Calculated properties

compound, symmetry, measured, functional, remark, result
lanthanum cobalt carbide (LaCoC2), Amm2, -, the RPA on formation and cohesion (on r2SCAN's orbitals), from ferromagnetic hcp Co, compound formation energy from RPA total energies -0.28 eV per atom
Tc2FeAl3, Pmmm, -, the RPA on formation and cohesion (on r2SCAN's orbitals), -, compound formation energy from RPA total energies -0.24 eV per atom; atomisation energy per atom within the random phase approximation (RPA) 4.87 eV per atom
B2 ScIr, -, "formation enthalpy = -179.4 kJ/mol (powder, direct synthesis calorimetry)", the RPA on formation and cohesion (on r2SCAN's orbitals), -, compound formation energy from RPA total energies -1.08 eV per atom; atomisation energy per atom within the random phase approximation (RPA) 6.67 eV per atom
Zr-Pd-Ga compound Zr2PdGa3, Cm, -, the RPA on formation and cohesion (on r2SCAN's orbitals), from hcp Zr, compound formation energy from RPA total energies -0.71 eV per atom
Cu3HfTe4, P-43m, -, the RPA on formation and cohesion (on r2SCAN's orbitals), -, compound formation energy from RPA total energies -0.39 eV per atom; atomisation energy per atom within the random phase approximation (RPA) 3.51 eV per atom
BeB2C2, Pmmn, -, the RPA on formation and cohesion (on r2SCAN's orbitals), -, compound formation energy from RPA total energies -0.19 eV per atom; atomisation energy per atom within the random phase approximation (RPA) 5.90 eV per atom